According to HSE06+SOC, n-type carriers in rubidium bromate (RbBrO3) in No. 160 has a S at carrier concentration 1e+18 cm⁻³ and T = 600 K of -579 uV/K, a S at carrier concentration 1e+19 cm⁻³ and T = 600 K of -383 uV/K, a S at carrier concentration 1e+20 cm⁻³ and T = 600 K of -205 uV/K and a S at carrier concentration 1e+21 cm⁻³ and T = 600 K of -89 uV/K.

At the r2SCAN meta-GGA level, BaSrPuO6 (barium strontium plutonium oxide) in No. 149 shows a conduction-band density-of-states effective mass of 35 m₀, an effective density of states in the conduction band at 300 K of 5.2e+21 per cm³, an E_CB2 − E_CB1 of 0.98 eV, an effective hole mass of 4.9 m₀, a hole DOS effective mass of 7.4 m₀ and a VB effective density of states at 300 K of 5e+20 per cm³.

At the r2SCAN meta-GGA level, intermetallic Y6Co2In in No. 71 shows a volume of 25.8 Å^3/atom.

According to HSE06 hybrid DFT, the O vacancy (V_O) in LiNbO3-type lithium tantalate (remark: further charges may be stable) has a double donor level (2+/+) above Ev of 4.34 eV, a double donor level (2+/+) below Ec of 1.06 eV, a donor level (+/0) above Ev of 4.59 eV and a donor ionization energy (+/0) of 0.82 eV.

According to r2SCAN meta-GGA, a Br substitutional on F (Br_F) (site 1 of 4) in MgAu2F8 (magnesium gold fluoride) in No. 14 (1 of 32 replaced) has a calculated widest DOS gap near the Fermi level EF of 1.816 eV and a calculated HOMO-LUMO gap of 1.816 eV.

At the r2SCAN meta-GGA level, RaTcF6 (radium technetium fluoride) in No. 166 shows a ΔE_hull of 0.0 meV atom⁻¹, a cohesive energy per atom of 4.75 eV atom⁻¹, a density ρ of 5.68 g cm⁻³ and a heat of formation with spin-orbit effects included of -3.118 eV atom⁻¹.

At the r2SCAN meta-GGA level, intermetallic FeBe5 in No. 216 shows a number of electrons outside the atoms per formula unit of 5.04.

At the r²SCAN+rVV10 level, Rb2CeNdSe4 (rubidium cerium neodymium selenide) in No. 10 shows a formation energy from the elements of -2.02 eV atom⁻¹.

According to r2SCAN meta-GGA, KNaMg2Si4O10F2 in C2/m (at 300 K) has a 3rd-order/2nd-order force ratio in percent for thermal displacements with classical statistics of 14, a percent 4-phonon contribution to τ⁻¹ of heat-carrying phonons of 16 and an off-diagonal contribution to lattice thermal conductivity in percent of 10.

At the r²SCAN+U with independent particles and r²SCAN+U's gap, at long wavelengths level, strontium copper tellurate (Sr2CuTeO6) in No. 87 shows a long-wavelength birefringence in the independent-particle approximation of 0.085 and a zero-frequency IPA refractive index n(0) of 2.09.

At the MACE-MPA-0 (machine-learned potential) level, intermetallic NbV2Rh3 in No. 123 shows a lowest zone-centre optic mode frequency (negative when imaginary) of 70.90 cm-1.

According to r2SCAN meta-GGA, Sr2MgGeN in No. 11 has a lowest zone-centre optic mode frequency (negative when imaginary) of 29.75 cm-1.

According to HSE06+SOC, electrons in Mg2Mo3O8 in P63mc has a S at carrier concentration 1e+18 cm⁻³ and T = 900 K of -828 uV/K, a S at carrier concentration 1e+19 cm⁻³ and T = 900 K of -630 uV/K, a S at carrier concentration 1e+20 cm⁻³ and T = 900 K of -431 uV/K and a S at carrier concentration 1e+21 cm⁻³ and T = 900 K of -233 uV/K.

At the r2SCAN meta-GGA level, LuMn2Ge2 (lutetium manganese germanide) in No. 139 shows a bare Drude plasma energy of 2.48 eV, a lowest plasmon energy ħω_pl of 16.92 eV, an opaque-surface solar absorptance α_sol of 50 %, a luminous transmittance T_lum for a 10 nm thin film of 28 % and an average interband dielectric loss factor ε″ over the 800–2500 nm band of 26.

According to r²SCAN+U, LiNpCl5 in C2/c has a ΔE_hull of 20 meV atom⁻¹ and a density ρ of 3.25 g cm⁻³.

According to r²SCAN+U, trilayer nickelate La438 has a rate of change of the band gap with pressure of 6.6 meV/GPa, a calculated bandgap volume deformation potential αV of -0.92 eV, a calculated aV (lowest direct gap) of -1.25 eV, a logarithmic volume derivative of the magnetic moment of 0.18 and an inverse volume compressibility of 140 GPa. Experiment gives it a bulk modulus of 134 GPa (synchrotron powder XRD in a diamond anvil cell).

According to r²SCAN+rVV10 shifted to the HSE06 gap, C5H6AgNO3 in P21 has a principal refractive index at 589 nm (axis inclined 35° to c) of 1.66, a nb(589 nm) of 1.77 and a refractive index at 589 nm for light polarized at 36° to a of 1.77.

According to r2SCAN meta-GGA, Y2Pd4ZnAl3 in P-4m2 has a first-neighbor distance r(Pd–Al) of 2.45 angstrom, a first-neighbor distance r(Pd–Zn) of 2.54 angstrom and a first-neighbor distance r(Y–Pd) of 3.20 angstrom.

According to r²SCAN+rVV10 with HSE06 band edges, rhombohedral ZnSnF6(01-12) on a SiC(110) [F-43m] substrate has a valence band lineup (ZnSnF6 measured from SiC) of -5.05 eV and a conduction band lineup (ZnSnF6 measured from SiC) of -0.95 eV.

At the r²SCAN+U level, the (10-10) surface of LiFe3Pt2O9 in P63/mcm shows a surface formation energy of 1.44 J/m².

According to GGA-PBEsol, KClF6 in R-3 (remark: doubtful: two programs disagree under PBEsol) has a lowest zone-centre optic mode frequency (negative when imaginary) of 36.51 cm-1.

According to r2SCAN meta-GGA, V12Sn3Sb in Pmmm has an electron occupation of the 3d subshell per vanadium atom of 4.0, an occupied V 3d band centre relative to EF of -1.50 eV, an electron occupation of the 5s subshell per tin atom of 1.3, an occupied Sn 5s band centre relative to EF of -8.61 eV, an electron occupation of the 5p subshell per tin atom of 3.3 and an occupied Sn 5p band centre relative to EF of -3.42 eV.

According to r²SCAN+rVV10, a-Hf-Zr-Sr-O-N (cation ratio Hf:Zr:Sr = 37:33:30, N/(N+O) = 0.41) (remark: a learned potential made the glass) has a density ρ of 6.536 g cm⁻³, a Young modulus of 100.899 GPa, a cation coordination number (mean) of 5.659, an average bond length of 2.277 angstrom and a formation energy E_f of -2.715 eV atom⁻¹.

According to r²SCAN shifted to the HSE06 gap, CsHg(NO3)Cl2 in No. 194 has an energy at which direct absorption first reaches 1 per micrometre of 5.48 eV, a calculated absorption threshold measured from the band-gap energy of 0.64 eV, an energy at which direct absorption first reaches 10 per micrometre of 6.36 eV, a 589 nm absorption coefficient due to k-conserving transitions of 0.00 per μm and an ideal solar cell efficiency for a 0.5 μm thick absorber with direct absorption only of 0.0 %.